- Mg2GeTe4 [Pnma]: r2SCAN+rVV10 average QTAIM charge of Mg 1.63 e, average QTAIM charge of Ge 0.48 e, average QTAIM charge of Te -0.94 e
- LS2 (Li2Si2O5) [Ccc2]: r2SCAN average volume per atom 11.3 Å³ per atom [experiment: volume = 11.23 Å³/atom (293 K, diffraction)]